Calculated properties

r2SCAN predicts that La2RhIn in Cmcm has an imaginary part of the interband dielectric function at 3 eV of 12 and an imaginary part of the interband dielectric function at 5 eV of 8.0.
HISS gives BiAl2NaO6 in R3 a computed band gap of 2.86 eV.
r2SCAN predicts that V12Zn3Ga in Pmmm has a resistivity × MFP, worst axis of 29.7 ×10⁻¹⁶ Ω m².
SevenNet-l3i5+D3(BJ) (machine-learned potential) predicts that ScFBrI in R3m has a mean atomic volume of 22.9 Å³ per atom.
r2SCAN gives Ba8AlSn2 in C2/m a closest Ba–Sn contact distance of 3.49 angstrom and a closest Ba–Al contact distance of 3.55 angstrom.
r2SCAN gives SrAlGeH in P3m1 (+1% biaxial strain in the (10-10) plane) a unit-cell parameter c of 5.040 angstrom, a density of 3.963 g/cm^3, an average nearest-neighbour interatomic distance of 2.119 angstrom and a (10-10) out-of-plane strain of -0.449 %. Measurements on unstrained SrAlGeH (P3m1) find c = 4.971 Å (powder diffraction).
r2SCAN gives Pt6HfSc in P6_3/mmc a density of 18.13 g/cm^3, an energy above the convex hull of competing phases of 33 meV per atom, a cohesive energy (E_coh) of 6.68 eV/atom and a density of states at the Fermi energy of 0.62 per eV per atom.
PBE0 predicts that a Ca–vacancy defect pair (Ca_La–V_La) in rhombohedral AlLaO3 (remark: Ca_La–v_La(-4) may not be converged) has an E_b for Ca_La′ + V_La′′′ → (Ca_La-V_La)′′′′ (positive means attraction) of -0.42 eV.
r2SCAN+rVV10 predicts that amorphous Si30B6C50H14 (at.%, 2.181 g/cm3) (remark: a learned potential made the glass; this method failed its lab check; its conductivities tend to be low) has an Allen-Feldman thermal conductivity at 300 K of 0.931 W m-1 K-1 and a thermal diffusivity at 300 K of 0.515 mm²/s.
r2SCAN+rVV10 predicts that Fddd TiGe2(001) on Fm-3m CaSe(100) (remark: this method failed a lab check: work of separation) has an ideal work of separation of 0.88 J m⁻².
r2SCAN gives an oxygen divacancy (V_O–V_O) in wurtzite BeO in P6_3mc (remark: v_O–v_O(-4) may not be converged) a (−2/−4) charge transition level above the VBM of 7.92 eV.
r2SCAN+rVV10 gives C15H16N2 in P-1 a C44 of 6.9 GPa, a C55 of 8.0 GPa, a C66 of 4.9 GPa, a C14 of 0.6 GPa, a C15 of -6.0 GPa and a C16 of -0.4 GPa.
HSE06 predicts that N on O's site next to Nb on Zr's site in monoclinic ZrO2 in P21/c has a metastable (+4/+3) charge transition level above the VBM of 1.28 eV, a metastable (+4/+3) charge transition level below the CBM of 3.92 eV, a metastable (+3/+2) charge transition level above the VBM of 1.57 eV, a metastable (+3/+2) charge transition level below the CBM of 3.63 eV, a metastable (+2/+1) charge transition level above the VBM of 1.79 eV and a metastable (+2/+1) charge transition level below the CBM of 3.42 eV.
r2SCAN+rVV10 predicts that YbRbSb in P4/nmm has a m_e* in the ab plane of 0.85 mₑ and an electron m* (∥ c) of 0.45 mₑ.
r2SCAN+rVV10 gives amorphous Ta75Hf7Te18 oxide (remark: a learned potential made the glass) a density of 7.419 g/cm^3, a Young's modulus of 89.815 GPa, a mean cation coordination number of 5.443, a mean bond length of 1.976 angstrom and a per-atom formation energy of -2.757 eV/atom.
PBEsol gives Mo2TiTa in Cmmm a computed band gap of 0.00 eV.
r2SCAN gives SnZnCuO4 in Imma an isochoric specific heat capacity (298 K) of 0.437 kJ/(kg K).
r2SCAN gives ScMgAuGa in F-43m an imaginary part of the interband dielectric function at 3 eV of 15 and an imaginary part of the interband dielectric function at 5 eV of 5.4.
r2SCAN + spin-orbit coupling predicts that MnRuGe in P-62m has a magnetocrystalline anisotropy constant of 1.37 MJ/m³, a magnetocrystalline anisotropy energy of 0.37 meV per magnetic atom, an anisotropy field of 3.1 T, a hardness parameter κ of 1.16, a theoretical maximum energy product of 252 kJ/m³ and a total spin magnetisation (μ₀M_spin) of 1.13 T.
PBEsol predicts that AuCs2H5 in I4mm has a frequency of the lowest Γ-point optical mode (negative values denote imaginary frequencies) of 48.17 cm⁻¹.
r2SCAN+rVV10 predicts that HfGa2Br4Cl2 in C2/m has an average QTAIM charge of Ga of 0.73 e, an average QTAIM charge of Hf of 2.37 e, an average QTAIM charge of Br of -0.61 e and an average QTAIM charge of Cl of -0.69 e.
r2SCAN gives ZrCu4Zn in F-43m a modulus of rigidity of 65.2 GPa, a Young's modulus of 171 GPa, a Poisson's ratio ν of 0.31, a density of 8.39 g/cm^3, a B of 148 GPa and a universal anisotropy factor A_U of 0.33.
r2SCAN gives NpAc6O12 in R-3 a Np-site μ_spin magnitude (incl. SOC) of 0.96 μB and a spin contribution to the total magnetic moment with SOC of 0.94 μB per formula unit.
RPA@r2SCAN predicts that PdCoV6 in Pm-3 has an alloy formation enthalpy from the Pm-3n parent compounds V3Co and V3Pd of -7.944 meV per atom.